DFT results

DFT (PBEsol) gives indium antimonide-I (external pressure of 8 GPa) a bulk modulus of 79 GPa. As measured, InSb (zincblende, F-43m) at ambient pressure has a bulk modulus of 47 GPa.
r2SCAN meta-GGA gives monoclinic rubidium copper trifluoride (RbCuF3) [C2/c] a density of 4.16 g/cm³, an energy above competing phases of 64 meV/atom and a cohesive energy of 3.77 eV/atom.
DFT-LDA gives cubic SnIn2 [Fm-3m] a volume of 29.1 Å³/atom.
r²SCAN+rVV10 gives 36H-silicon carbide [P3m1] a volume of 10.3 Å³/atom. Measurements on it find a volume of 10.33 Å³/atom (diffraction).
PET-MAD-S 1.6+D3(BJ) (machine-learned potential) predicts that cubic cesium magnesium fluoride (CsMgF3) [Pm-3m] has an energy of formation of -3.52 eV/atom.
VASP (PBEsol with hybrid band edges) predicts that zinc-doped GaAs with a dopant concentration of 10^18.8 cm⁻³, annealed at 475 °C after growth at 475 °C, an anion share of 0.33 and a hydrogen partial pressure of 10^−1 bar (remark: in holes, at the solubility limit) has a log10 of the doping limit per cm³ of 18.70.
r²SCAN+D4 gives monoclinic hafnium nitride iodide (HfNI) [P2_1/m] (orbitals: Hf I N) an exfoliation energy of 10.1 meV/Å², a share of Hf s at the top of a free layer's filled states of 0.0 %, a share of Hf d at the top of a free layer's filled states of 2 %, a share of I s at the top of a free layer's filled states of 0.0 %, a share of I p at the top of a free layer's filled states of 83 % and a share of N s at the top of a free layer's filled states of 0.0 %.
r2SCAN meta-GGA predicts that shandite-type Ni3Sn2S2 [R-3m] (at 2.5 GPa) has a density of states within about 0.2 eV of the Fermi level of 0.425 states/eV per atom.
r2SCAN meta-GGA predicts that trigonal In3Ta3O6(BO3)2 [P31m] has a calculated band gap of 1.92 eV.
r2SCAN meta-GGA predicts that tetragonal Ba5Cu42P10 [P4/mmm] has a density of 7.09 g/cm³, an energy above competing phases of 9 meV/atom, a cohesive energy of 3.93 eV/atom and a states at Fermi level of 0.29 per eV per atom.
HSE06 hybrid DFT gives orthorhombic Rb2OTe [Cmc2_1] a calculated least direct gap of 3.12 eV.
DFT (PBEsol) gives CuAlCl4 [P-42c] a static permittivity of 4.6.
r2SCAN meta-GGA gives hexagonal Hf3Os3Si2As [P-6] a shear modulus of 116 GPa and a Young's modulus of 298 GPa.
PET-OMAD-S (machine-learned potential) gives CdPt [P-6m2] a shear modulus (Hill average) of 47.07 GPa, a Young's modulus (Hill average) of 128.3 GPa, an elastic constant C11 of 196.9 GPa, an elastic constant C12 of 116.7 GPa, an elastic constant C13 of 129.4 GPa and an elastic constant C33 of 281.4 GPa.
rev-vdW-DF2 predicts that a free-standing 2D crystal of rhombohedral thallium(I) oxide (Tl2O) [R-3m] (2 ML) has a cleavage energy of 0.30 J/m2.
r2SCAN meta-GGA predicts that monoclinic ordered RbTa0.5Nb0.5O3 [C2/m] has a density of 5.39 g/cm³, an energy above competing phases of 4 meV/atom and a cohesive energy of 6.08 eV/atom.